Simulation summary

Mo2Rh5Ir in Amm2; r²SCAN; unscreened Drude plasma frequency ħω_p: 4.82 eV; unscreened plasma energy (minimum over polarisation directions): 4.70 eV; ħω of the lowest plasmon: 10.13 eV; solar absorptance αs (opaque): 33 %; daylight transmittance of a 10 nm film: 7 %; width of the hyperbolic frequency range: 0.00 eV
In2AlAs2Sb in P3m1; MACE-MPA-0 (machine-learned potential); bulk elastic modulus: 49 GPa
monoclinic RbCN in Cc, at 0.5 GPa; PET-OMAD-S (machine-learned potential); bulk elastic modulus: 16 GPa
tetragonal zircon bismuth orthovanadate in I41/amd, oxygen interstitial; r2SCAN with HSE06 band edges; zero-phonon line (ZPL) for electron capture at q = -1: 2.23 eV; relaxation energy for electron capture in charge state -1: 1.83 eV; average vibrational quantum for electron capture by a centre of charge -1: 52 meV; lower-bound Huang-Rhys factor for capture of an electron by the defect with charge -1: 34.9; classical barrier for nonradiative electron capture in the -1 charge state: 0.02 eV
Ag3SnTe4 in I-42m; PBEsol + spin-orbit coupling; resistivity ρa at T = 300 K: 61 μΩ·cm; resistivity parallel to c at 300 K: 64 μΩ·cm
Ag2TiO3 (silver metatitanate) in C2/c; HSEsol; computed direct gap Eg^dir: 2.71 eV; ρ: 6.59 g cm⁻³; energy relative to competing phases: 16 meV/atom
BaFeO3 in Pm-3m, -0.75% biaxial strain in the (001) plane; BEEF-vdW; atomic volume: 12.5 Å³/atom [experiment: unstrained BaFeO3 (R3m): volume 13.08 Å³/atom (293 K, diffraction)]
Zn5Ga8Al in I-4; r²SCAN; EFG tensor eigenvalue Vzz for Al: -1.64 ×10²¹ V/m²; aluminum electric field gradient (EFG) asymmetry parameter: 0.00; magnitude of the Al quadrupole coupling constant: 5.80 MHz; highest-frequency Al NQR line: 1.74 MHz